Simulation summary

According to rev-vdW-DF2, tetragonal niobium sulfide Nb5S2 (I4/mmm, #139) has a crystallographic density D_x of 7.38 g/cc, an energy relative to the most stable decomposition products of 45 meV atom⁻¹ and an electronic DOS g(E_F) of 0.76 per eV per atom. According to HSE06 with spin–orbit coupling, negative charge carriers (e⁻) in orthorhombic silver indium fluoride Ag2InF5 (Cmcm, #63) has a thermoelectric power at 300 K and a carrier density of 1e+18 cm⁻³ of -413 μV/K, a thermoelectric power at 300 K and a carrier density of 1e+19 cm⁻³ of -222 μV/K and a thermoelectric power at 300 K and a carrier density of 1e+20 cm⁻³ of -72 μV/K. At the vdW-DF-cx level, tetragonal ordered ScIn0.75Al0.25 (P4/mmm, #123) shows a crystallographic density D_x of 5.45 g/cc, an energy relative to the most stable decomposition products of 4 meV atom⁻¹ and an electronic DOS g(E_F) of 0.66 per eV per atom. According to r2SCAN, monoclinic CuPdP2O7 (C2/c, #15) has an elastic stiffness constant C11 of 170 GPa, an elastic stiffness constant C12 of 41.1 GPa, an elastic stiffness constant C13 of 45.1 GPa, an elastic stiffness constant C22 of 69.2 GPa, an elastic stiffness constant C23 of 60.8 GPa and an elastic stiffness constant C33 of 87.2 GPa. At the r2SCAN level, tetragonal protactinium nickel carbide Pa2NiC2 (I4/mmm, #139) shows a lightness (L*) of 75, a color coordinate a* of -1, a b* (CIELAB color) of 1 and a chroma in the CIE L*a*b* colour space of 1. According to r2SCAN with HSE06 band edges, Sb on Al's site in SrAl2Sb2O7 (R32) (remark: further charges may be stable) has an emission FWHM at 300 K for electron capture in charge state +1 of 0.68 eV. At the r2SCAN level, trigonal Pd3Cu2Zn intermetallic (P-3m1, #164) shows a D(E_F) of 0.20 per eV per atom. At the r2SCAN+rVV10 level, monoclinic C10H16N6NiO6 (P2_1/c, #14) shows a m_e*[010] of 5.0 m0, an effective electron mass at 14° to the a direction of 5.6 m0 and an electron m* at 14° relative to the a–b plane normal of 18 m0. At the r2SCAN level, Sc2C (Fd-3m) shows a bulk elastic modulus of 89 GPa. According to HSE06 with spin–orbit coupling, negative charge carriers (e⁻) in orthorhombic barium calcium aluminum oxide BaCaAl4O8 (Imm2, #44) has a thermoelectric power at 900 K and a carrier density of 1e+18 cm⁻³ of -522 μV/K, a thermoelectric power at 900 K and a carrier density of 1e+19 cm⁻³ of -326 μV/K and a thermoelectric power at 900 K and a carrier density of 1e+20 cm⁻³ of -146 μV/K. According to r2SCAN, tetragonal scandium zirconium gallium carbide Sc2ZrGaC (P4/mmm, #123) has a Drude plasma frequency of 3.19 eV, a √⟨v_F²⟩ of 4.31 ×10⁵ m/s, a figure of merit ρ_0λ of 21.0 ×10⁻¹⁶ Ω m², an ω_p,min of 2.91 eV, a ħω_p (max) of 3.68 eV and a resistivity–mean free path product along the best axis of 16.3 ×10⁻¹⁶ Ω m². According to CHGNet 0.3.0 (machine-learned potential), T′-La2CuO4 (I4/mmm) (-0.75% biaxial strain in the (100) plane) has a wavenumber of the lowest-lying optical phonon at the Brillouin zone centre (negative if imaginary) of 90.69 cm⁻¹. According to r2SCAN, MnTi5Se10 (P-1) has an elastic stiffness constant C24 of 8.7 GPa, an elastic stiffness constant C25 of -2.7 GPa, an elastic stiffness constant C26 of -0.7 GPa, an elastic stiffness constant C34 of 19.8 GPa, an elastic stiffness constant C35 of 3.8 GPa and an elastic stiffness constant C36 of -1.0 GPa. At the r2SCAN level, rhombohedral lithium plutonium oxide Li8PuO6 (R-3, #148) shows an average self-force constant of Li of 83 N/m, an average self-force constant of Pu of 396 N/m and an average self-force constant of O of 148 N/m. According to r2SCAN+rVV10, monoclinic Ba2SbO2SI (P2_1/m, #11) has a 2p-projected electron count per O site in the occupied bands of 5.2, a mean energy of the filled oxygen 2p states measured from the valence band edge of -2.39 eV, a 3p-projected electron count per S site in the occupied bands of 5.1, a mean energy of the filled sulfur 3p states measured from the valence band edge of -1.25 eV, a 5p-projected electron count per I site in the occupied bands of 5.7 and a mean energy of the filled iodine 5p states measured from the valence band edge of -1.58 eV. At the r2SCAN level, triclinic CuS2C2O6H6 (P-1, #2) shows a largest atomic spin magnetic moment of 0.737 Bohr magnetons. At the G0W0+BSE level, delta-K3AlF6 (under biaxial strain of +2% in the (001) plane) shows an E_B of the lowest-lying direct exciton of 1.774 eV and an index of refraction n at a wavelength of 589 nm accounting for electron-hole attraction of 1.378. In the lab, unstrained K3AlF6 (I41/a) shows a refractive index of 1.377 (at 589 nm). According to r2SCAN, 1T-PtS2 has a non-SOC r2SCAN band gap of 0.80 eV. Measurements on it find a band gap of 0.95 eV (layer-type structure). At the PBEsol level, Pd2CuAl3 (P4/mmm) shows a wavenumber of the lowest-lying optical phonon at the Brillouin zone centre (negative if imaginary) of 91.52 cm⁻¹, a basal-plane ρ_e-ph at 300 K of 8.139 uOhm cm, a phonon resistivity ρ_ph parallel to c at T = 300 K of 13.08 uOhm cm, a dimensionless electron–phonon coupling λ_el-ph of 0.369 and an electronic mean free path ℓ at 300 K of 14.04 nm. According to BEEF-vdW, orthorhombic rubidium copper zirconium selenide RbCuZrSe3 (Cmcm, #63) has a computed smallest direct gap of 0.37 eV. Experiment gives it a band gap of 0.95 eV (diffuse reflectance). According to r2SCAN+rVV10, amorphous As27S73 (remark: a learned potential made the glass) has a harmonic phonon specific heat at 500 K of 0.547 J/(g K) and a harmonic phonon specific heat at 600 K of 0.554 J/(g K). At the r2SCAN+U+rVV10 level, monoclinic rubidium sodium manganese chloride RbNaMnCl4 (P2_1/m, #11) shows an energy above the convex hull of 78 meV atom⁻¹ and a crystallographic density D_x of 2.60 g/cc. According to r2SCAN+rVV10, tetragonal CsLiBeGeP4 (I-4, #82) has a crystallographic density D_x of 3.16 g/cc, an energy relative to the most stable decomposition products of 72 meV atom⁻¹ and a cohesive energy of 3.50 eV atom⁻¹. At the r2SCAN level, CaZr2Zn6 (P6/mmm) shows a reflectivity at 450 nm of 45 %, a reflectivity at 550 nm of 50 %, a reflectivity at 633 nm of 56 % and a reflectivity at 650 nm of 57 %.